{"formula": "ilmenite-type magnesium metagermanate", "sg": "R-3", "xc": "DFT-r2SCAN", "mean static permittivity": 10.0, "mean polar phonon [meV]": 87, "mean phonon [meV]": 53, "experiment": "MgGeO3 (Pbca): static permittivity = 6.8 (polycrystal, microwave dielectric measurement)"}
{"formula": "ordered In0.75Ga0.25N", "sg": "Cm", "xc": "DFT-r2SCAN", "mean static permittivity": 13.4, "mean polar phonon [meV]": 74, "mean phonon [meV]": 44}